Cadmium (Cd) has an ionization energy of 8.99 eV. In the gas phase, helium (He) has an ionization energy of 24.59 eV as a free atom.